[DFT (r2SCAN)] AlIr3Sc4 (space group P4/mmm, no. 123): energy above hull = 60 meV/atom, cohesive energy = 6.08 eV/atom, states at Fermi level = 0.33 per eV per atom, unenhanced Sommerfeld coefficient = 6.32 mJ/(mol K²), density = 9.50 g/cm³, formation energy with spin-orbit coupling = -0.940 eV/atom
[DFT (r2SCAN)] Ga3RhHf2 (space group Cm, no. 8): energy above hull = 62 meV/atom, cohesive energy = 5.09 eV/atom, states at Fermi level = 0.46 per eV per atom, unenhanced Sommerfeld coefficient = 6.48 mJ/(mol K²), density = 10.98 g/cm³, formation energy with spin-orbit coupling = -0.644 eV/atom
[PET-OMAD-S (machine-learned potential)] GaIrTiMg (space group F-43m, no. 216): lowest optical phonon at the zone centre (negative if imaginary) = 147.1 cm⁻¹, mean linear thermal expansion coefficient at 300 K = 11.00 10⁻⁶/K, mean Grüneisen parameter at 300 K = 1.942, heat capacity at constant pressure at 300 K = 93.08 J/(mol K), entropy at 298.15 K = 122.76 J/(mol K)
[r2SCAN+rVV10] stannous phosphite (SnHPO3) (space group Cc, no. 9): vibrational entropy (50 K) = 15.0 J/(mol K), vibrational entropy (100 K) = 39.0 J/(mol K), vibrational entropy (200 K) = 81.6 J/(mol K), vibrational entropy (298 K) = 114.6 J/(mol K), vibrational entropy (600 K) = 190.2 J/(mol K), vibrational entropy (1000 K) = 256.8 J/(mol K)
[r2SCAN+U] nickel(II) chromite (NiCr2O4) (space group Ima2, no. 46): isochoric heat capacity (50 K) = 9.8 J/(mol K), isochoric heat capacity (100 K) = 37.8 J/(mol K), isochoric heat capacity (200 K) = 93.8 J/(mol K), isochoric heat capacity (298 K) = 126.7 J/(mol K), isochoric heat capacity (600 K) = 160.3 J/(mol K), isochoric heat capacity (1000 K) = 169.4 J/(mol K); vs experimental value: NiCr2O4 (I41/amd): heat capacity 141.6 J/(mol K) (polycrystal, 298.15 K, adiabatic calorimetry)
[PBEsol+DMFT] Co4LaCaP4 (space group P4/mmm, no. 123): electronic heat capacity coefficient γ = 52.21 mJ/(mol K²)
[DFT (r2SCAN)] PtAuGa (space group Imm2): energy above hull = 109 meV/atom, cohesive energy = 4.34 eV/atom, states at Fermi level = 0.34 per eV per atom, unenhanced Sommerfeld coefficient = 2.40 mJ/(mol K²), density = 14.8 g/cm³, formation energy with spin-orbit coupling = -0.340 eV/atom
[DFT (r2SCAN)] PdGe13Si17P (space group P1, no. 1): energy above hull = 62 meV/atom, cohesive energy = 4.27 eV/atom, states at Fermi level = 0.14 per eV per atom, unenhanced Sommerfeld coefficient = 10.9 mJ/(mol K²), density = 3.85 g/cm³
[DFT (r2SCAN)] IrMn3Ta2 (space group R-3m, no. 166): energy above hull = 28 meV/atom, cohesive energy = 5.75 eV/atom, states at Fermi level = 0.83 per eV per atom, unenhanced Sommerfeld coefficient = 11.76 mJ/(mol K²), density = 13.48 g/cm³, formation energy with spin-orbit coupling = -0.312 eV/atom
[DFT (r2SCAN)] ZrSc2Ag2S6 (space group P-31m, no. 162): isochoric heat capacity (50 K) = 74 J/(mol K), isochoric heat capacity (100 K) = 153 J/(mol K), isochoric heat capacity (200 K) = 229 J/(mol K), isochoric heat capacity (298 K) = 252 J/(mol K), isochoric heat capacity (600 K) = 268 J/(mol K), isochoric heat capacity (1000 K) = 272 J/(mol K)
[DFT (r2SCAN)] ErCo5P3 (space group Pnma): energy above hull = 0.0 meV/atom, states at Fermi level = 0.38 per eV per atom, unenhanced Sommerfeld coefficient = 8.10 mJ/(mol K²), density = 8.60 g/cm³, net moment without 4f moments = 0.00 μB per formula unit
[r2SCAN+rVV10] In2O3-Al2O3-ZnO glass (20.6 mol% Al2O3 and 13.1 mol% ZnO, balance In2O3) (remark: a learned potential made the glass): vibrational entropy at 300 K = 2.48 k_B per atom, zero-point energy = 66.3 meV/atom
[DFT (r2SCAN)] GaPtTa6 (space group Pm-3, no. 200): energy above hull = 67 meV/atom, cohesive energy = 7.33 eV/atom, states at Fermi level = 1.20 per eV per atom, unenhanced Sommerfeld coefficient = 22.56 mJ/(mol K²), density = 16.29 g/cm³, formation energy with spin-orbit coupling = -0.319 eV/atom
[r2SCAN+rVV10] YYbSe3 (space group Cmcm, no. 63): energy above hull = 49 meV/atom, cohesive energy = 4.96 eV/atom, states at Fermi level = 0.36 per eV per atom, unenhanced Sommerfeld coefficient = 4.25 mJ/(mol K²), density = 6.59 g/cm³, formation energy with spin-orbit coupling = -2.039 eV/atom
[r2SCAN, quasi-harmonic to first order, at constant pressure, with the electrons' part, if any] Y2NiZn (space group Amm2): heat capacity at constant pressure at 300 K by r2SCAN = 100.4 J/(mol K)
[DFT (r2SCAN)] CmPtP (space group P-6m2, no. 187): energy above hull = 0.0 meV/atom, cohesive energy = 5.68 eV/atom, states at Fermi level = 0.26 per eV per atom, unenhanced Sommerfeld coefficient = 0.72 ×10⁻⁴ k_B/K per atom, density = 13.2 g/cm³, net moment = 7.17 μB per formula unit
[DFT (r2SCAN)] Sn3GaIr4La2 (space group P-4m2, no. 115): energy above hull = 32 meV/atom, cohesive energy = 5.59 eV/atom, states at Fermi level = 0.64 per eV per atom, unenhanced Sommerfeld coefficient = 15.2 mJ/(mol K²), density = 11.51 g/cm³, formation energy with spin-orbit coupling = -0.677 eV/atom
[DFT (r2SCAN)] Ta5Ni4P4 (space group I4/m): volume at 300 K = 13.29 Å³/atom, density at 300 K = 12.14 g/cm³, static bulk modulus = 241 GPa, bulk modulus at 0 K = 237 GPa, bulk modulus at 300 K = 232 GPa, heat capacity at constant pressure at 300 K = 296 J/(mol K)
[DFT (r2SCAN)] Pb-doped Au5Sn (Pb on 2/4 Sn sites) (remark: it fails the test of stability): volume change on forming from the elements = 0.15 %, heat of formation = 0.0027 eV/atom, energy above competing phases = 0.0503 eV/atom
[DFT (r2SCAN)] In3PtIr2Mg3 (space group P-62m, no. 189): energy above hull = 82 meV/atom, cohesive energy = 4.01 eV/atom, states at Fermi level = 0.42 per eV per atom, unenhanced Sommerfeld coefficient = 8.91 mJ/(mol K²), density = 10.4 g/cm³, formation energy with spin-orbit coupling = -0.404 eV/atom
[DFT (r2SCAN)] AlMgSc3 (space group Cmcm, no. 63): energy above hull = 16 meV/atom, cohesive energy = 3.71 eV/atom, states at Fermi level = 0.68 per eV per atom, unenhanced Sommerfeld coefficient = 8.05 mJ/(mol K²), density = 2.83 g/cm³
[PBEsol+DMFT] TiW3 (space group Fm-3m, no. 225), in the W3Mo lattice: electronic heat capacity coefficient γ = 7.956 mJ/(mol K²)
[PBEsol+DMFT] VHf2S2Se4 (space group Cm, no. 8): electronic heat capacity coefficient γ = 40.257 mJ/(mol K²)
[PBEsol+DMFT] dicobalt carbide (Co2C) (space group Pnnm, no. 58), -2.4% strain applied along the [100] axis: electronic heat capacity coefficient γ = 8.991 mJ/(mol K²)